First-principles data

## MnAg2CsBr8 (space group P-1, no. 2)
HSE06 results
calculated E_gap: 0.0 eV

## RhSrO2 (space group Cmcm, no. 63)
HSE06 results
calculated E_gap: 0.0 eV

## Bi2AuCa (space group I4/mmm, no. 139)
r2SCAN+rVV10 results
calculated E_gap: 0.0 eV

## ordered PbCdS1.5Te0.5 (space group R3m, no. 160)
MS1 results
calculated E_gap: 0.9 eV

## NiMg2O3 (space group Immm, no. 71)
HSE06 results
calculated E_gap: 5.2 eV

## AlTlS2 (space group I-42d, no. 122)
r2SCAN results
calculated E_gap: 2.7 eV

## CuYF6 (space group R-3, no. 148)
HSE06 results
calculated E_gap: 4.3 eV

## SnGeO3 (space group P21/m, no. 11)
HSE06+D3 results
calculated E_gap: 2.8 eV

## WO3 (space group P63)
HSE06 results
calculated E_gap: 3.4 eV
observed: WO3 (P21/c): band gap 2.8 eV (n-type)

## gray As
HSEsol results
remark: it relaxed far from the starting structure
calculated E_gap: 0.7 eV
observed: As (amorphous): band gap 1.18 eV (300 K)

## AgCu5S4 (space group Pmmn)
HSE06 results
calculated E_gap: 0.0 eV

## RuTi4S8 (space group C2/m, no. 12)
HSE06 results
calculated E_gap: 0.0 eV

## Al3BN2P2 (space group P-4m2, no. 115), +2.4% biaxial strain in the (001) plane, other dimensions held
HSE06 results
calculated E_gap: 1.3 eV

## AlBAs2 (space group P-4m2, no. 115), -1.6% uniaxial strain along [001]
TPSSh results
calculated E_gap: 1.2 eV

## CaSrRbO6I (space group R3, no. 146), at 5 GPa
HSE06 results
calculated E_gap: 5.0 eV

## RuTi4 (space group I4/m, no. 87), on the lattice of Zr4Ru
HSE06 results
calculated E_gap: 0.0 eV

## Na3Ac3US8 (space group R-3m)
HSE06 results
calculated E_gap: 2.7 eV

## GaCo5Mn6 (space group Pmmm, no. 47)
r2SCAN results
calculated E_gap: 0.0 eV

## Cu4NbIn (space group F-43m, no. 216)
HISS results
calculated E_gap: 0.0 eV

## Ni3Ge, (100)-oriented film, about 9 Å thick
HSE06 results
calculated E_gap: 0.0 eV

## Zn5Pb3S6Te2 (space group P3m1, no. 156)
r2SCAN results
calculated E_gap: 0.0 eV

## Zn4RuLa (space group F-43m, no. 216)
HSE06 results
calculated E_gap: 0.0 eV

## CaCuP (space group P-6m2)
HSE06 results
calculated E_gap: 0.0 eV
observed: CaCuP (hexagonal, planar Cu-P sheets, P63/mmc): band gap 0.9 eV (film, optical transmission and reflection)

## Hg2MgSe3 (space group Cmc21, no. 36)
DD-RSH-CAM with spin-orbit coupling results
calculated E_gap: 1.4 eV